Simulation summary

Crystal & Space group & Case & Functional & Result & expt. \\
\hline
PbS(100)/cubic ZnS(110) junction & - & - & r2SCAN+rVV10 with HSE06 band edges & valence band offset (PbS relative to ZnS) 1.69 eV; conduction band offset (PbS relative to ZnS) -1.27 eV & - \\
Bi$_{2}$Te$_{4}$O$_{11}$ & P2$_{1}$/c, No. 14 & - & r2SCAN+SOC & valence-band spin splitting 0.00 meV; k-linear spin-splitting coefficient of the valence band 0.00 eV Å; conduction-electron spin splitting 0.00 meV; k-linear conduction-band spin-splitting coefficient 0.00 eV Å & - \\
GaAl3AsSb3 & P3m1 & -1% biaxial strain in the (10-10) plane & PET-OMAD-S (machine-learned potential) & E$_{strained}$ − E$_{unstrained}$ 1.810 meV/atom; mean in-plane stress σ$_{∥}$ (positive = tensile) -1.056 GPa & - \\
ordered Zr$_{0.75}$Ti$_{0.25}$Se$_{0.25}$Te$_{1.75}$ & P3m1, No. 156 & neutral vacant Te site (Va$_{\mathrm{Te}}$) (site 4 of 7), 36-atom simulation cell, with respect to the elemental phases & rVV10 & ΔE$_{f}$ 2.49 eV & - \\
rock-salt NaF & - & - & RPBE & v$_{L}$ 5.36 km s⁻¹; transverse acoustic velocity 3.20 km s⁻¹; Debye characteristic temperature 438 K & longitudinal speed of sound 5.663 km/s (NaCl structure, polycrystal, derived from elastic constants and density, VRH average), transverse speed of sound 3.34 km/s (rock salt, polycrystal), Debye temperature 492 K (from elastic constants at 4.2 K) \\
RuB & P-6m2 & - & r2SCAN & a-axis resistivity at room temperature 5.0 uOhm cm; ρ (I ∥ c) at room temperature 18 uOhm cm & - \\
InTi$_{2}$Hf$_{2}$ & Pmmm, No. 47 & (001) plane strained biaxially by +2%, remaining dimensions unchanged & HLE17 & calculated band gap 0.00 eV & - \\
SnPtY$_{2}$ & P2$_{1}$/m, No. 11 & - & r2SCAN & elastic constant C$_{11}$ 148 GPa; elastic constant C$_{12}$ 62.8 GPa; elastic constant C$_{13}$ 38.6 GPa; elastic constant C$_{22}$ 136 GPa; elastic constant C$_{23}$ 85.3 GPa; elastic constant C$_{33}$ 105 GPa & - \\